Calculated properties

r²SCAN run on PtSiS (space group Pbca) finished: total magnetic moment per atom = 0.00 μB/atom
r2SCAN+rVV10 run on PtTeI (space group P4₂/mmc) finished: calculated E_gap = 0.00 eV
PBE+D3(BJ) run on AsSbSe₂Te (space group R3m), sheet, 1 layer finished: cleavage energy = 0.45 J/m^2
r2SCAN+rVV10 run on LaIn2I5 (space group Amm2) finished: total magnetic moment per atom = 0.00 μB/atom
GGA-PBE run on ordered Ga₀.₇₅Al₀.₂₅N (space group P3m1), +1% uniaxial strain along [0001] (remark: without LO-TO splitting) finished: maximum zone-center phonon frequency (no LO-TO splitting) = 729 1/cm
r²SCAN run on ordered LiI₀.₁₂₅Cl₀.₈₇₅ (space group Fm-3m) finished: ΔEf = -1.97 eV per atom
r2SCAN+rVV10 run on WO₃ (space group P6₃cm) finished: V/N = 15.0 Å³/atom; vs experiment: WO3 (P21/c): volume 13.22 Å³/atom (diffraction)
GGA-PBEsol run on NaInS2 (space group R-3m) finished: incompressibility = 51 GPa
at 0 K, r2SCAN run on TiLi₂TeO₆ (space group Pnn2) finished: largest clamped electro-optic coefficient = 6.24 pm/V, maximum clamped electro-optic figure of merit n³r = 59.9 pm/V, constant-strain n³r normalised by the permittivity along the field for the most favourable direction = 2.77 pm/V
rev-vdW-DF2 run on Bi₂In₃ (space group P-3m1) finished: density = 7.73 g/cm^3, DOS at the Fermi level = 0.41 per eV per atom
r2SCAN+U run on NiAs₂O₆ (space group P-31m) finished: largest atom-resolved magnetic moment = 1.75 μ_B, Js = 0.00 T, energy advantage of parallel spin alignment over the best alternative arrangement = -6 meV per magnetic atom; vs experiment: ordered moment 2.11 μB (for Ni)
r²SCAN run on SnZrCsF₇ (space group P-1) finished: V/N = 18.0 Å³/atom